Simulation summary

Crystal	Space group	Case	Method	Remark	Result	measured
TaVPd4Ni2	C222	-	DFT-PBEsol	-	electronic DOS in a window of about ±0.2 eV centered on the Fermi energy 0.548 states/eV per atom; spin polarisation in the vicinity of the Fermi level 15.44 %; maximum spin magnetic moment on a single atom 0.527 Bohr magnetons	-
Zr5Zn2	C2/c	-	DFT (r2SCAN)	-	DOS at the Fermi level 0.66 per eV per atom	-
MgHf2O5	Cmcm	-	DFT (r2SCAN)	-	temperature coefficient of the valence band edge at 300 K (fixed lattice) 0.41 meV/K; shift of the valence band top due to zero-point vibrations in a fixed cell 293 meV; fixed-lattice ΔE_VBM(300 K) 360 meV	-
C13H14BrNO4	C2, no. 5	-	r²SCAN+rVV10	-	n(N 2p) per atom summed over filled states 1.9; DOS-weighted average of E − E_VBM over occupied N 2p states -8.04 eV; n(Br 4p) per atom summed over filled states 5.0; DOS-weighted average of E − E_VBM over occupied Br 4p states -1.87 eV	-
Cd2SeS	P-4m2, no. 115	superlattice, 2/2 stacking	Stillinger-Weber (force field)	-	average volume per atom 26.2 Å³/atom	-
AgBSe2	I-42d	-	DFT (r2SCAN)	-	calculated band gap 2.14 eV	-
PuCo2CsCl8	R32, no. 155	-	r²SCAN+U+rVV10 shifted to the HSE06 gap	-	static refractive index n(0) 1.70; electronic dielectric constant 2.90; index of refraction n for 589 nm light 1.73; optical anisotropy Δn in the long-wavelength limit 0.037; birefringence (λ = 589 nm) 0.040; Abbe number 44	-
MgYAgCu	F-43m	-	HSE03	-	electronic DOS in a window of about ±0.2 eV centered on the Fermi energy 0.711 states/eV per atom; mean magnitude of the group velocity on the Fermi surface 5.409 10⁵ m/s	-
MnHgKBr6	P-31c, no. 163	-	r²SCAN+U+rVV10	-	avg. Bader vol. (K) 22.1 Å3; avg. Bader vol. (Hg) 20.8 Å3; avg. Bader vol. (Mn) 11.2 Å3; avg. Bader vol. (Br) 38.6 Å3	-
aluminum-oxygen glass (40 at.% Al and 60 at.% O)	-	Mo incorporated on the Al site, site average	hybrid DFT (HSE06)	this method missed its lab check; a learned potential made the glass; only 2 of 6 sites gave a value	vertical defect level above E_v, charge state 0 to -1 6.26 eV; vertical transition level (0 → -1), depth below the conduction band minimum -0.77 eV	-
K2SiN2	Ibam	-	DFT (r2SCAN)	-	energy above the convex hull 6 meV per atom; E_coh per atom 3.90 eV per atom; theoretical density 2.71 g cm⁻³	-
CuGaTe2(110)/InP(110) interface	-	-	r²SCAN+rVV10 with HSE06 band edges	this method missed its lab check	conduction band offset E_c(CuGaTe2) − E_c(InP) 0.48 eV	-
C6H6CeNO8S	P-1, no. 2	-	r²SCAN+rVV10	One compound that might be among its lowest competing phases, Ce2(SO4)3·4H2O (space group P2_1/c, with 116 atoms in its primitive cell), went uncalculated, so the energy above the hull may be too low	energy above the convex hull 206 meV per atom	-
epsilon-SnCu3	Pmmn, no. 59	-	DFT (r2SCAN)	-	TCR at 300 K 0.35 % per K; resistivity ρ at T = 77 K 1.2 uOhm cm; resistivity of a 8 nm nanowire along the most favorable of the three axes at 300 K 16 uOhm cm; current-weighted electron mean free path at 300 K 16 nm; Drude lifetime τ_D at T = 300 K 14 fs; carrier thermal conductivity at 300 K according to the Wiedemann–Franz law 120 W/m·K	-
P213 OsSi(110) on Fd-3m Si(110)	-	-	r²SCAN+rVV10	-	separation work 3.10 J m-2; shortest distance across the interface 2.27 Å; potential step due to the interface dipole 0.478 eV	-
Ca3SbO6	R-3, no. 148	-	DFT (r2SCAN)	-	n(Sb 5s) per atom summed over filled states 0.6; centroid of the occupied Sb 5s PDOS (E_F = 0) -6.86 eV; n(Sb 5p) per atom summed over filled states 1.0; centroid of the occupied Sb 5p PDOS (E_F = 0) -3.71 eV; n(O 2p) per atom summed over filled states 5.2; centroid of the occupied O 2p PDOS (E_F = 0) -1.51 eV	-
In15Ag16CaSe16S15At	P1, no. 1	-	HSEsol	-	theoretical density 5.44 g cm⁻³	-
ScGe2	Cmcm, no. 63	-1% equibiaxial strain in (001)	r²SCAN+D3(BJ)	-	electronic DOS in a window of about ±0.2 eV centered on the Fermi energy 0.354 states/eV per atom; strain-induced change in total energy 1.942 meV per atom; average of the two in-plane principal stresses (tension taken as positive) -1.760 GPa	-
GaTa3C	Cmcm, no. 63	-	DFT (r2SCAN)	metallic, and in good metals electrons carry most of the heat	Pugh's ratio B/G 2.23; speed of sound (longitudinal) 5.13 km s⁻¹; transverse speed of sound 2.72 km s⁻¹; average speed of sound 3.04 km s⁻¹; Debye temperature (Θ_D) 370 K; minimum phonon thermal conductivity 0.99 W/m·K	-
Al2Fe3W	P4/mmm, no. 123	-	DFT (r2SCAN)	-	E_f -0.09 eV per atom	-
ZrS3	Cmcm, no. 63	-	r²SCAN + SOC	The undoped crystal's own electrons and holes change the coefficient by 10 μV/K or more up to 10¹⁸ per cm³ at 900 K, and the second set's often at heavier doping and lower temperature too. Those values hang on the gap, and on giving electrons and holes the same relaxation time. r2SCAN usually makes a gap too narrow. HSE06 gives these bands a gap of 1.82 eV	intrinsic Seebeck coefficient at 900 K -334 uV/K	-
Zr3S2Se4	C2/m, no. 12	2D form, 2-layer	TM	-	E_vac − E_CBM 5.18 eV	-
Pd9NbY2	P4/mmm, no. 123	-	DFT (r2SCAN)	-	plasma frequency 3.21 eV; root mean square (RMS) electron velocity on the Fermi surface 6.89 ×10⁵ m/s; resistivity–mean free path product (ρλ) 33.7 ×10⁻¹⁶ Ω m²; ω_p,min 3.15 eV; highest plasma frequency ω_p in any direction 3.24 eV; product of resistivity and electron mean free path along the most favourable axis 31.9 ×10⁻¹⁶ Ω m²	-
TaInO4	I41md, no. 109	-	DFT (r2SCAN)	-	average volume per atom 12.3 Å³/atom	TaInO4 (P2/c): volume 11.98 Å³/atom (diffraction)